formula & space group & system & observed & functional & remark & result \\
\hline
P3221 SiO2(01-11) on P63/mmc Ti(10-10) & - & - & - & r²SCAN+rVV10 & an idealized interface; this method failed its lab check & inverse interfacial capacitance density at fixed ionic positions -1.6 m²/F; ΔEOT in the optical (ion-clamped) limit -0.6 Å \\
Co₆MoTa & Pmm2, #25 & - & - & DFT (r2SCAN) & - & electric field gradient (EFG) Vzz at tantalum nuclei -3.45 ×10²¹ V/m²; EFG asymmetry (Ta) 0.73; Ta NQCC (absolute value) 265 MHz; maximum tantalum nuclear quadrupole resonance (NQR) frequency 53.5 MHz; electric field gradient (EFG) Vzz at molybdenum nuclei -1.19 ×10²¹ V/m²; EFG asymmetry (Mo) 0.63 \\
ZnBaB₂O₅ & C2, #5 & - & - & DFT (r2SCAN) & - & single-crystal elastic constant C11 129 GPa; single-crystal elastic constant C12 39.7 GPa; single-crystal elastic constant C13 53.6 GPa; single-crystal elastic constant C22 160 GPa; single-crystal elastic constant C23 34.0 GPa; single-crystal elastic constant C33 59.5 GPa \\
interface between Sb(0001) and ZnO(112̄0) & - & - & - & r²SCAN+rVV10 & this method failed a lab check: a work of adhesion's change between two substrates & interfacial cleavage energy 0.580 J m-2; adhesion energy Wad (capped at twice the metal's surface energy) 0.580 J m-2; wetting angle 21.8 ° \\
MgZnSe2 & Cm & Al on Mg's site, site 2a at 0.25 0 0.74, in the growth that favours it most & - & r²SCAN+rVV10 with HSE06 band edges & - & formation energy at the VBM for charge state +1 -1.88 eV; formation energy at the VBM for charge state 0 1.08 eV; formation energy at the VBM for charge state -1 4.60 eV \\
NiS₂O₆ & R3, #146 & - & - & r²SCAN+U+rVV10 & - & ΔE_hull 133 meV atom⁻¹; mass per unit volume 3.23 g cm⁻³ \\
Sc5Sb2P & Pnma & - & - & DFT (r2SCAN) & - & ρλ product along the least favorable axis 52.1 ×10⁻¹⁶ Ω m² \\
PuK₅O₆ & C2/m, #12 & - & - & DFT (r2SCAN) & - & ΔE_hull 0.0 meV atom⁻¹; atomisation energy per atom 4.16 eV/atom; mass per unit volume 4.16 g cm⁻³; heat of formation with spin-orbit effects included -2.167 eV/atom \\
Sn₂LaTlCl₈ & P1̄, #2 & - & - & r²SCAN+rVV10 & - & ΔE_hull 90 meV atom⁻¹; atomisation energy per atom 3.69 eV/atom; mass per unit volume 3.83 g cm⁻³; heat of formation with spin-orbit effects included -1.673 eV/atom \\
C2/m TaSb2(001) on P63mc AlN(10-10), fit 2 & - & - & - & r²SCAN+rVV10 & this method failed a lab check: work of separation & work of separation (WoS) 2.78 J m-2 \\
Pd₂SrSiP & I4mm, #107 & - & - & DFT (PBEsol) & - & volume per atom 18 Å^3/atom \\
AlRbF₄ & P4/mbm, #127 & - & - & DFT (r2SCAN) & - & mass per unit volume 3.81 g cm⁻³; E_hull (compound itself excluded from the hull) -19 meV atom⁻¹; atomisation energy per atom 4.96 eV/atom \\
TiPtSr₂O₆ & P2₁/c, #14 & - & - & DFT (r2SCAN) & - & high-frequency edge of the phonon DOS 808 1/cm; mean vibrational frequency 325 1/cm; θD (from mean phonon frequency) 623 K; largest frequency gap in the phonon band structure 101 1/cm; zero-point vibrational energy 60.4 meV atom⁻¹; isochoric specific heat capacity (298 K) 0.386 J g⁻¹ K⁻¹ \\
AgFe₄Zr₅ & P4/mmm, #123 & - & - & DFT (r2SCAN) & - & G 42.5 GPa; E 114 GPa; Poisson's ratio ν 0.34; mass per unit volume 7.66 g cm⁻³; bulk modulus (K) 120 GPa; universal elastic anisotropy index 0.64 \\
Ir₃TiLa₂Si₄ & P4̄m2, #115 & neutral Hᵢ, 30-atom simulation cell, with respect to the elemental phases & - & hybrid DFT (HSE06) & doubtful: it includes the strain energy of another functional's geometry & formation energy E_f 0.0 eV \\
TiPtZn2 & P21/m & - & - & DFT (r2SCAN) & - & volume-normalised absorption cross-section of a small spherical particle in water over 400–700 nm 16 μm²/μm³; volume-normalised absorption cross-section of a small spherical particle in water over 700–1350 nm 4.4 μm²/μm³ \\
Ni₄Hf₃Sb₂As₂ & I4̄2m, #121 & - & - & DFT (r2SCAN) & - & pressure derivative of the band gap 1.3 meV/GPa; computed dE_g/d ln V -0.16 eV; computed change in the smallest direct energy gap per unit volumetric strain -0.10 eV; bulk modulus (K) 126 GPa \\
Ag₂NaRbSe₂Te₄ & C2, #5 & - & - & hybrid DFT (HSE06) & - & ΔHf -0.4 eV/atom \\
Bi₂Sr₂O₂Se₃ & C2/m, #12 & hole carriers & - & r²SCAN with spin–orbit coupling & The undoped crystal's own electrons and holes change the coefficient by 10 μV/K or more up to 10¹⁸ per cm³ at 900 K, and the second set's often at heavier doping and lower temperature too. Those values hang on the gap, and on giving electrons and holes the same relaxation time. r2SCAN usually makes a gap too narrow. HSE06 gives these bands a gap of 1.24 eV & (S²σ/τ)_max at T = 300 K subject to abs(S) ≥ 100 μV/K 8.1 ×10¹⁰ W/(m K² s) \\
CdS(110) [F4̄3m]/CdSiAs₂(101) [I4̄2d] junction & - & - & - & r²SCAN+rVV10 & - & work of separation (WoS) 0.712 J m-2; minimum atom–atom distance between film and substrate 2.26 Å; interface dipole potential step ΔV 0.431 eV \\
AuPdS₂ & R3̄m, #166 & - & - & DFT (r2SCAN) & - & Im ε_inter at ħω = 3 eV 11; Im ε_inter at ħω = 5 eV 5.8 \\
CsPb2CrBr8 & P-1 & - & - & r²SCAN+U+rVV10 & - & magnetic moment per atom 0.0 μB per atom \\
3R-GaSe & - & - & band gap = 2.01 eV (295 K, photoluminescence peak), band gap = 2.1 eV (Photoluminescence) & hybrid DFT (HSE06) & - & computed minimum vertical gap between the valence and conduction bands 1.75 eV; computed energy gap including spin-orbit interaction 1.72 eV \\
CdS(110) [F4̄3m]/RbTmO₂(0001) [R3̄m] heterojunction & - & - & - & r²SCAN+rVV10 with HSE06 band edges & 4f levels left out & barrier height for holes going from CdS to RbTmO₂ -1.51 eV; barrier height for electrons going from RbTmO₂ to CdS -4.52 eV \\